The first electron affinity of argon (Ar) is not positive, as its atom forms no stable anion. The measured first electron affinity of rubidium (Rb) is 0.49 eV. The first electron affinity of terbium (Tb) is 0.13 eV. The measured first electron affinity of tin (Sn) is 1.11 eV. Tables give the first electron affinity of neodymium (Nd) as 0.097 eV. The measured first electron affinity of germanium (Ge) is 1.23 eV. Tantalum (Ta) has a first electron affinity of 0.33 eV. The first electron affinity of nickel (Ni) is 1.16 eV. Tables give the first electron affinity of cobalt (Co) as 0.66 eV. The first electron affinity of magnesium (Mg) is not positive, as its atom forms no stable anion.